First-principles data

r²SCAN+rVV10 run on rock-salt ScSb finished: calculated VBM–CBM gap = 0.00 eV
GW (G₀W₀@r²SCAN) run on reidite (ZrSiO4) (I41/a) finished: calculated VBM–CBM gap = 6.70 eV [experiment: ZrSiO4 (I41/amd): band gap = 7.1 eV (estimate from synchrotron-excited luminescence spectra)]
r²SCAN run on Zn₂Ga (I4/mmm, tetragonal) finished: calculated VBM–CBM gap = 0.00 eV
r²SCAN run on CaMg5Se6 (Cm) finished: calculated VBM–CBM gap = 3.30 eV
r²SCAN0 run on H₄MnAs₃NS₆ (R3, rhombohedral), +2.25% biaxial strain in the (0001) plane, other dimensions held finished: calculated VBM–CBM gap = 4.07 eV [experiment: unstrained H4MnAs3NS6 (R3): band gap = 2.08 eV (optical absorption edge)]
HSE06 run on CsLiNpCl₆ (P3̄1c, trigonal) finished: calculated VBM–CBM gap = 3.75 eV
HSE06 run on CsRbCaH4 (I4mm) finished: calculated VBM–CBM gap = 4.19 eV
r²SCAN run on Gd₂O₂(CO₃) (Cmcm, orthorhombic) finished: calculated VBM–CBM gap = 4.44 eV
HSE06 run on PaI₂Br₂ (Pbam, orthorhombic) finished: calculated VBM–CBM gap = 2.21 eV
HSE06 run on h-BN (P6₃/mmc, hexagonal) finished: calculated VBM–CBM gap = 5.54 eV [experiment: band gap = 6.4 eV (hexagonal, approximate)]
r²SCAN run on SrIn6Sn5 (Immm) finished: calculated VBM–CBM gap = 0.00 eV
r²SCAN run on InBN₂ (P4̄m2, tetragonal), at 4.5 GPa finished: calculated VBM–CBM gap = 1.19 eV
PBEsol run on sillenite-type Bi₁₂GeO₂₀ finished: calculated VBM–CBM gap = 2.36 eV [experiment: band gap = 3.25 eV (optical)]
HSE06 run on Ag₃MnBr₇ (Cm, monoclinic) finished: calculated VBM–CBM gap = 0.00 eV
N12-SX run on NiSe (P42/mnm) finished: calculated VBM–CBM gap = 0.00 eV
HSE06 run on Pb₆SeS₅ (C2/m, monoclinic) finished: calculated VBM–CBM gap = 0.79 eV